At the HSE06 level, Ca2La2O5 [Cmcm] shows a computed band gap of 4.15 eV.
According to r²SCAN, Bi5Sr [P4/mmm] has a solar absorptance of a flat surface of 19 %, a −ε′/ε″ (633 nm) of 1.45, a reflectivity at 633 nm of 80 % and a daylight transmittance at a film thickness of 10 nm of 25 %.
According to PBEsol, B2 CuSc (using the ScPt cell parameters) has an electron-phonon coupling parameter of 0.476 and an electron MFP at 300 K of 4.025 nm.
According to r2SCAN+rVV10, KCl2F [R3m] has a total magnetic moment per atom of 0.00 μB/atom.
At the r²SCAN level, V3B2 [P4/mbm] shows a mean density of states in a window of roughly ±0.2 eV centred on EF of 0.331 states/eV per atom.
At the r²SCAN level, MgCu2-type Al2Sr [Fd-3m] shows a ρph(300 K) along the best-conducting direction (r2SCAN) of 17.60 μΩ-cm.
At the vdW-DF2 level, NaTl-type GaLi (-3% isotropic strain within the (001) plane) shows a softest optical mode frequency at q = 0 (negative if unstable) of 140.8 1/cm.
At the r²SCAN level, SnIrSc [P-62m] shows a total magnetic moment per atom of 0.00 μB/atom.
According to MEAM (force field), Ti [P6/mmm] (at 4 GPa) has a softest optical mode frequency at q = 0 (negative if unstable) of 68.85 1/cm.
According to PET-MAD-S 1.6+D3(BJ) (machine-learned potential), a 2D sheet of zirconium disulfide (ZrS2) (double layer, interlayer rotation 180°, S at the Zr top site) has a bilayer binding energy of 0.324 J/m2.
At the r2SCAN+rVV10 level, BiKCs2Br6 [I4/m] shows a computed direct band gap of 3.94 eV.
At the time-dependent LDA level, H-phase Ti2CS shows a position of the main maximum of −Im(1/ε) in TD-DFT of 22.8 eV.
At the r2SCAN+rVV10 level, Bi2Te3-type indium(III) telluride shows an energy per unit area required to peel a layer from the bulk of 21.1 meV Å⁻², an IP of the freestanding monolayer of 5.63 eV, a total magnetic moment per area of an isolated single layer of 0 μB per nm², a computed bandgap difference ΔEg (isolated layer minus bulk crystal) of 0.00 eV and a vacuum level offset ΔE_vac between the two sides of an isolated layer of 0.00 eV.
According to r2SCAN+rVV10, SnInSe [R-3m] has a formation energy of -0.36 eV per atom.
According to r²SCAN, ordered K0.5Na0.5F [I4_1/amd] has a computed band gap of 6.82 eV.
According to r2SCAN+U, rubidium manganese trichloride (RbMnCl3) [P6_3/mmc] has a theoretical density of 3.01 g/cm3 and a decomposition energy ΔEd (compound minus competing phases) of -6 meV per atom. In the lab, RbMnCl3 (hexagonal, P63/mmc) shows a density of 3.11 g/cm³ (single crystal).
According to PBEsol, AlRhRuTa [P4mm] has a compression modulus of 235 GPa.
At the r²SCAN level, K2WO4 [C2/m] shows a cell volume per atom of 18.3 Å^3/atom. Experiment gives it a volume of 18.36 Å³/atom (diffraction).
According to HSE06@PBE, ruthenium diselenide (RuSe2) [Pa-3] has a computed band gap of 0.97 eV. In experiments on RuSe2 (Pa-3), the band gap is 0.9 eV.
According to r2SCAN+rVV10, BiYLaO2 [C2/m] has a theoretical density of 7.20 g/cm3, a decomposition energy ΔEd (compound minus competing phases) of -1 meV per atom, a cohesive energy (E_coh) of 6.34 eV per atom and a DOS at EF of 0.07 per eV per atom.
According to PET-OMAD-S (machine-learned potential), delafossite copper gallium oxide [R-3m] (under 2.5 GPa pressure) has a softest optical mode frequency at q = 0 (negative if unstable) of 120.3 1/cm, a Tr(κL)/3 at 300 K of 16.96 W/(m·K), an in-plane (⊥ c) lattice thermal conductivity at 300 K of 14.31 W/(m·K), a lattice thermal conductivity in the c direction at 300 K of 22.27 W/(m·K) and a κl,avg (300 K, no isotope scattering) of 17.20 W/(m·K).
At the PBE0 level, Ca2SrNSb [P4/mmm] (remark: doubtful: it includes the strain energy of another functional's geometry) shows a mixing enthalpy with respect to Pm-3m Ca3NSb and Pm-3m Sr3NSb of 18.72 meV per atom.
According to r²SCAN, V2ScB2C [Cmmm] has a cell volume per atom of 10.2 Å^3/atom.
At the PBEsol level, L12 ScPd3 [Pm-3m] shows a computed band gap of 0.00 eV.